DFT results

CsLaP$_4$O$_{12}$ [P2$_1$, No. 4] by rVV10 → formation energy -2.52 eV/atom
NaMg$_2$InS$_4$ [I$\bar{4}$2m, No. 121] by hybrid DFT (HSE06) → formation energy -1.27 eV/atom
ZnMnTi(PO4)3 [Cc] by r2SCAN+U → formation energy -2.49 eV/atom
CaCu$_2$C$_2$ [Fddd, No. 70] by r2SCAN+SOC → formation energy 0.57 eV/atom
CrUF$_6$ [C2/m, No. 12] by r2SCAN+U → formation energy -3.45 eV/atom
Ti$_2$Pt$_2$GeSi [R3m, No. 160] by DFT (r2SCAN) → formation energy -1.02 eV/atom
LaRuIrGe$_2$ [I$\bar{4}$m2, No. 119] by DFT (r2SCAN) → formation energy -0.83 eV/atom
La$_6$AsP$_5$ [C2/m, No. 12] by r2SCAN+rVV10 → formation energy -1.82 eV/atom
Mn2Pd3S6 [Im-3m] by DFT (r2SCAN) → formation energy -0.62 eV/atom
Ba$_2$RuRhSi$_2$ [P$\bar{4}$m2, No. 115] by DFT (PBEsol) → formation energy -0.69 eV/atom
MgPd$_2$Au$_2$ [C2/m, No. 12] by DFT (r2SCAN) → formation energy -0.43 eV/atom
skutterudite iridium triantimonide by r2SCAN, corrected for spin-orbit coupling → formation energy -0.39 eV/atom [expt.: formation enthalpy -182 kJ/mol (powder, high-temperature direct synthesis calorimetry)]